{"formula": "BaPtSb", "sg": "P-6m2, no. 187", "xc": "r²SCAN", "electron-phonon coupling strength": 0.67, "relative contribution of the three lowest phonon branches to λ [%]": 66, "superconducting Tc [K]": 1.8, "anisotropic Tc [K]": 1.9, "superconducting transition temperature from the McMillan formula [K]": 2.0, "Tc (Allen-Dynes) [K]": 2.1, "experiment": "superconducting temperature = 1.64 K (by heat capacity, on single crystals)"}
{"formula": "ThRuSi3", "sg": "I4mm, no. 107", "xc": "r²SCAN", "electron-phonon coupling strength": 0.37, "relative contribution of the three lowest phonon branches to λ [%]": 19, "superconducting Tc [K]": 0.17, "anisotropic Tc [K]": 0.21, "superconducting transition temperature from the McMillan formula [K]": 0.21, "Tc (Allen-Dynes) [K]": 0.21}
{"formula": "HoAuIn", "sg": "P-62m, no. 189", "xc": "r²SCAN", "electron-phonon coupling strength": 0.31, "relative contribution of the three lowest phonon branches to λ [%]": 46, "superconducting Tc without 4f moments [K]": 0.00, "SC transition temperature including gap anisotropy in the absence of 4f moments [K]": 0.00, "phonon-enhanced Sommerfeld coefficient [mJ/(K² mol of formula units)]": 2.9, "D(EF) including both spins [per eV per atom]": 0.31}
{"formula": "C15 SrPt2", "xc": "PBEsol + spin-orbit coupling", "electron-phonon coupling strength": 0.45, "relative contribution of the three lowest phonon branches to λ [%]": 26, "superconducting Tc [K]": 0.50, "anisotropic Tc [K]": 0.60, "superconducting transition temperature from the McMillan formula [K]": 0.55, "Tc (Allen-Dynes) [K]": 0.56, "experiment": "superconducting temperature = 0.7 K (C15)"}